Experimental results

Na3CuP2H6NO13 (P21/m, 52 atoms per cell, 150 K, diffraction) by measurement -> volume of the unit cell 565.7 Å³, or 10.88 Å³ per atom
C6H8O4S (P42, 76 atoms per cell, 296 K, diffraction) by measurement -> volume of the unit cell 714.6 Å³, or 9.40 Å³ per atom
HoMnO3 (P63cm, 30 atoms per cell, single crystal, powder X-ray diffraction of ground crystal) by measurement -> volume of the unit cell 372.8 Å³, or 12.43 Å³ per atom
ZrSnTe (P4/nmm, 6 atoms per cell) by measurement -> volume of the unit cell 143.2 Å³, or 23.87 Å³ per atom
Fe2PO5 (C2/c, 32 atoms per cell, diffraction) by measurement -> volume of the unit cell 355.2 Å³, or 11.10 Å³ per atom
EuB6 (CaB6 type, Pm-3m, 7 atoms per cell, neutron powder diffraction) by measurement -> volume of the unit cell 73.56 Å³, or 10.51 Å³ per atom
LiFeP (tetragonal Cu2Sb type, P4/nmm, Z = 2, powder X-ray diffraction) by measurement -> volume of the unit cell 82.47 Å³, or 13.75 Å³ per atom
Fe5B2P (I4/mcm, 32 atoms per cell, diffraction) by measurement -> volume of the unit cell 310.5 Å³, or 9.70 Å³ per atom
SrH12C6S4O8F6 (C2/c, Z = 4, 143 K, diffraction) by measurement -> volume of the unit cell 1793 Å³, or 12.12 Å³ per atom
MgSiO3 (Pbca, 80 atoms per cell, diffraction) by measurement -> volume of the unit cell 830.9 Å³, or 10.39 Å³ per atom
LiFePO4 (olivine (triphylite), Pnma, Z = 4, 300 K, Pnma setting, powder XRD) by measurement -> volume of the unit cell 292.6 Å³, or 10.45 Å³ per atom
MgSiO3 (Pbca, Z = 16, diffraction) by measurement -> volume of the unit cell 833 Å³, or 10.41 Å³ per atom